Simulation summary

## ordered AlSe₀.₅S₀.₅ (R3m, #160), Pb substitutional on Al (Pb_{Al}) (next to 1 Al and 3 Se), substituted fraction x = 1/14
DFT (LDA) results
calculated widest band gap in the vicinity of the Fermi level: 1.086 eV
calculated electronic gap between occupied and empty levels: 0.000 eV

## Na2Ti3Cl8 (R3m)
B3LYP results
calculated widest band gap in the vicinity of the Fermi level: 1.977 eV
calculated electronic gap between occupied and empty levels: 1.977 eV

## greenockite (cadmium sulfide), As substitutional on S (As_{S}), 5.56% As-doped, under -0.8% (0001) epitaxial strain
DFT (r2SCAN) results
calculated widest band gap in the vicinity of the Fermi level: 1.018 eV
calculated electronic gap between occupied and empty levels: 0.000 eV
measured: undoped CdS (P63mc): band gap 2.42 eV (bulk)

## sodium hydride (I4/mmm, #139), neutral H self-interstitial (Hᵢ), biaxial ε∥ = +0.5% on (001), 32 atoms/cell
DFT (PBEsol) results
calculated widest band gap in the vicinity of the Fermi level: 2.062 eV
calculated electronic gap between occupied and empty levels: 0.297 eV

## HInO₂ (Pmn2₁, #31)
HSE06+D3(BJ) results
calculated widest band gap in the vicinity of the Fermi level: 3.541 eV
calculated electronic gap between occupied and empty levels: 3.541 eV
measured: optical gap 3.7 eV (at an unstated temperature, by diffuse reflectance, on a powder)

## Si₄N₄SeO (Cm, #8), neutral vacant N site (Va_{N}) (site 2 of 2), 30 atoms/cell
PBE+D3(BJ) results
calculated widest band gap in the vicinity of the Fermi level: 0.924 eV
calculated electronic gap between occupied and empty levels: 0.026 eV

## Cs₂SiAsP (Ima2, #46), neutral P-on-Si antisite defect (P_{Si}), 30 atoms/cell
DFT (PBE) results
calculated widest band gap in the vicinity of the Fermi level: 0.532 eV
calculated electronic gap between occupied and empty levels: 0.093 eV

## H2CdO2 (P-3m1), P substituting for O, under -1.6% of biaxial strain in the (0001) plane (on the ordered crystal's own axes), 1 in 12
B3LYP results
remark: doubtful
calculated widest band gap in the vicinity of the Fermi level: 1.226 eV
measured: H2CdO2 (P-3m1): band gap 4.45 eV (nanostructure, 40 nm, optical absorption)

## Mg2PCl (R3m), Te substituting for Cl, 1 in 7
PBE+D3 results
remark: doubtful: the moment doesn't fit the electron count, so bands are partly filled on this k-mesh
calculated widest band gap in the vicinity of the Fermi level: 0.678 eV
calculated electronic gap between occupied and empty levels: 0.000 eV

## Na₂La₂Si₃O₁₀ (I4/mmm, #139)
DFT (PBE) results
calculated widest band gap in the vicinity of the Fermi level: 2.652 eV
calculated electronic gap between occupied and empty levels: 2.652 eV

## chalcopyrite magnesium silicon phosphide
DFT (LDA) results
calculated widest band gap in the vicinity of the Fermi level: 1.147 eV
calculated electronic gap between occupied and empty levels: 1.147 eV
measured: band gap 2.34 eV (chalcopyrite, UV-vis-NIR transmittance)

## ordered AlSe₀.₂₅S₀.₇₅ (P3m1, #156)
HSEsol results
calculated widest band gap in the vicinity of the Fermi level: 1.944 eV
calculated electronic gap between occupied and empty levels: 1.944 eV

## ordered MgSe₀.₅Te₀.₅ (Pmn2₁, #31)
DFT (LDA) results
calculated widest band gap in the vicinity of the Fermi level: 1.657 eV
calculated electronic gap between occupied and empty levels: 1.657 eV

## ordered Ge₀.₅Si₂.₅N₄ (Pm, #6)
HSE03 results
calculated widest band gap in the vicinity of the Fermi level: 5.397 eV
calculated electronic gap between occupied and empty levels: 5.397 eV

## In3GaTeSe3 (P3m1), I substituting for Te, 1 in 4
r2SCAN+rVV10 results
calculated widest band gap in the vicinity of the Fermi level: 0.726 eV
calculated electronic gap between occupied and empty levels: 0.000 eV

## WSSe, sheet
HSE06@PBE results
calculated widest band gap in the vicinity of the Fermi level: 2.275 eV
calculated electronic gap between occupied and empty levels: 2.275 eV

## ordered In₀.₅Ga₁.₅O₃ (Cm, #8)
DFT (PBE) results
calculated widest band gap in the vicinity of the Fermi level: 1.725 eV
calculated electronic gap between occupied and empty levels: 1.725 eV
measured: In0.5Ga1.5O3 (alloy): band gap 4.55 eV (film)

## K₄ZnAs₂ (R3̄m, #166), neutral interstitial Li atom (Liᵢ), 28 atoms/cell
HSEsol results
calculated widest band gap in the vicinity of the Fermi level: 0.855 eV
calculated electronic gap between occupied and empty levels: 0.000 eV
largest local spin magnetic moment μ_spin: 0.014 μ_B

## Cs2SiAs2 (Ibam), Sn substituting for As, 25% Sn
DFT (PBE) results
remark: doubtful: the moment doesn't fit the electron count, so bands are partly filled on this k-mesh
calculated widest band gap in the vicinity of the Fermi level: 0.484 eV
calculated electronic gap between occupied and empty levels: 0.000 eV

## ordered W₀.₂₅Mo₀.₇₅Se₀.₅Te₁.₅ (P3m1, #156)
PBE0@PBE results
calculated widest band gap in the vicinity of the Fermi level: 1.601 eV
calculated electronic gap between occupied and empty levels: 1.601 eV

## InGaO₃ (Cm, #8)
PBE0 results
calculated widest band gap in the vicinity of the Fermi level: 3.802 eV
calculated electronic gap between occupied and empty levels: 3.802 eV
measured: InGaO3 (β-Ga2O3 type, C2/m): band gap 3.3 eV (approximate)

## MgTe (I4/mmm), Sb substituting for Mg, under +1.5% of biaxial strain in the (001) plane, 6.25% Sb
DFT (PBE) results
calculated widest band gap in the vicinity of the Fermi level: 0.454 eV
calculated electronic gap between occupied and empty levels: 0.000 eV
measured: undoped MgTe (phase not stated): band gap 3.49 eV

## GaAlO₃ (R3̄, #148), Sn substitutional on Ga (Sn_{Ga}), substituted fraction x = 1/8
DFT (PBE) results
calculated widest band gap in the vicinity of the Fermi level: 3.280 eV
calculated electronic gap between occupied and empty levels: 0.000 eV
measured: GaAlO3 (alloy, R-3c): band gap 6.45 eV (film, XPS energy-loss onset)

## MoSSe (R3m, #160), ε_biaxial = -3%, strain plane (0001) in the ordered-cell basis
DFT (PBEsol) results
calculated widest band gap in the vicinity of the Fermi level: 0.732 eV
calculated electronic gap between occupied and empty levels: 0.732 eV
measured: MoSSe (P3m1): optical gap 1.68 eV (film, 1 layer, photoluminescence)

## ordered In₀.₅Al₁.₅O₃ (R3, #146), N substitutional on O (N_{O}) (4-fold site), 8.33% N-doped
RPBE results
calculated widest band gap in the vicinity of the Fermi level: 2.011 eV
calculated electronic gap between occupied and empty levels: 0.479 eV

## HfSnO₄ (Cmmm, #65), N substitutional on O (N_{O}) (next to 2 Hf and 1 Sn), -0.8% equibiaxial strain parallel to (010), a {110} plane of the underlying tetragonal lattice, N doping level 6.25%
HSE06@PBE results
remark: doubtful
calculated widest band gap in the vicinity of the Fermi level: 2.646 eV

## ilmenite NiTiO3 (R-3), Ga substituting for Ni, 1 in 8
r2SCAN+rVV10 results
calculated widest band gap in the vicinity of the Fermi level: 1.992 eV
calculated electronic gap between occupied and empty levels: 0.000 eV

## ordered Al₀.₂₅In₀.₂₅Ga₀.₅P (I4̄2m, #121), neutral interstitial Li atom (Liᵢ), 32 atoms/cell
DFT (PBEsol) results
calculated widest band gap in the vicinity of the Fermi level: 1.445 eV
calculated electronic gap between occupied and empty levels: 0.000 eV

## CdZnSSe (P3m1)
HSE06@PBE results
calculated widest band gap in the vicinity of the Fermi level: 2.305 eV
calculated electronic gap between occupied and empty levels: 2.305 eV
measured: Cd0.5Zn0.5S0.5Se0.5 (wurtzite, P63mc): band gap 2.45 eV (film, 300 K, optical transmission)

## spinel magnesium indium oxide (Fd3̄m, #227)
hybrid DFT (HSE06) results
calculated widest band gap in the vicinity of the Fermi level: 3.538 eV
calculated electronic gap between occupied and empty levels: 3.538 eV

## ordered Si₀.₅Ge₀.₅ (P3m1, #156)
HSE06@PBE results
calculated widest band gap in the vicinity of the Fermi level: 0.855 eV
calculated electronic gap between occupied and empty levels: 0.855 eV
measured: Si0.5Ge0.5 (alloy, amorphous): optical gap 1.45 eV (film, hydrogenated a-Si,Ge:H, about 50 at.% Ge, glow discharge, Tauc plot)

## InGa3P4 (R3m), neutral In vacancy, 32-atom cell
RPBE+D3 results
calculated widest band gap in the vicinity of the Fermi level: 1.062 eV
calculated electronic gap between occupied and empty levels: 0.000 eV